## NiCrO4 (Cmcm, no. 63)
r²SCAN+U results
V(300 K): 11.69 Å³/atom
density ρ at room temperature: 4.14 g/cm3
B_static: 79 GPa
bulk modulus at 0 K: 77 GPa
expt.: volume 11.57 Å³/atom (diffraction)